Calculated properties

1. cubic perovskite TlNiF3 (space group Pm-3m), +2% biaxial strain in the (110) plane: LDA maximum local spin moment 1.527 μ_B
2. InMnVF6 (space group P312), (11-20) surface, 11.0 Å film: HSE06 maximum local spin moment 4.445 μ_B
3. Mn2GeCl6 (space group C2/m), spins up-down-up-down: HSE06 maximum local spin moment 4.506 μ_B, energy relative to the solution from a ferromagnetic initial guess -1.445 meV per Mn atom
4. KFeCl4 (space group P21/c), (001) surface, 4.9 Å film: r2SCAN maximum local spin moment 3.891 μ_B
5. PbMnBr4 (space group P2/m), two-dimensional crystal, 1 layer: r2SCAN+rVV10 maximum local spin moment 4.622 μ_B
6. RuAgF6 (space group P-31c), at 10 GPa: HSE06 maximum local spin moment 1.824 μ_B
7. Cu2CrGeSe4 (space group Pmn21): HSE06 maximum local spin moment 3.673 μ_B
8. Ba2MnTeO6 (space group I4/mmm): HISS (remark: not the ground state) maximum local spin moment 4.455 μ_B [measured: Ba2MnTeO6 (Fm-3m): ordered moment 4.34 μB (for Mn, 2.1 K, neutron powder diffraction)]
9. NiSnO3 (space group R-3), -2.25% uniaxial strain along [11-20]: LDA+U maximum local spin moment 1.773 μ_B
10. FeNi2ZnN (space group P4/mmm): HSE06 (remark: doubtful: the cells may be in different spin or electronic states, so their differences needn't come from the stated change) maximum local spin moment 2.870 μ_B
11. ZnMoF6 (space group R-3), (11-20) surface, 13.0 Å film: r2SCAN maximum local spin moment 1.282 μ_B
12. CuMoO4-III, (100) surface, 4.6 Å film: r2SCAN (remark: not the ground state; doubtful) maximum local spin moment 0.353 μ_B
13. Fe2BiSbO8 (space group Immm): HISS (remark: not the ground state) maximum local spin moment 4.278 μ_B
14. MnSiO3 (space group R-3), +1.6% biaxial strain in the (0001) plane: r2SCAN+rVV10 maximum local spin moment 4.503 μ_B